In the lab, unstrained Sn (I41/amd) shows a volume of 27.06 Å³/atom (298 K, diffraction). SCAN gives β-Sn (I4$_1$/amd) (+1% uniaxial strain along [001]) an average volume per atom of 27.6 Å³ per atom.

DFT-r2SCAN gives tetragonal Ti$_2$Co$_2$RhIrSi$_2$ (P-4m2) an average volume per atom of 13.0 Å³ per atom.

r2SCAN+D3(BJ) gives tetragonal BaMgZnGa$_2$ (I-4m2) (+2% uniaxial strain along [110]) an average volume per atom of 23.4 Å³ per atom.

r2SCAN+rVV10 gives FrAs2Se4 (P-1) an average volume per atom of 29.8 Å³ per atom.

When unstrained CdSe (P63mc) is measured, the volume is 28.05 Å³/atom (diffraction). DFT-r2SCAN gives rhombohedral CdSe (R3m) (-1% uniaxial strain along [1-100]) an average volume per atom of 28.8 Å³ per atom.

Experiment gives BN (P63/mmc) a volume of 9.04 Å³/atom (diffraction). r2SCAN+rVV10 gives hexagonal BN (P6$_3$/mmc) an average volume per atom of 9.5 Å³ per atom.

PET-OMAD-S (machine-learned potential) predicts that Sc3Pd2Mg3Si (P-62m) (remark: doubtful: it relaxed to a cell whose proportions differ from the given one's by over 8%) has an average volume per atom of 18.9 Å³ per atom.

SOGGA11 predicts that rhombohedral Cs$_5$AuAs$_2$ (R-3m) has an average volume per atom of 51.3 Å³ per atom.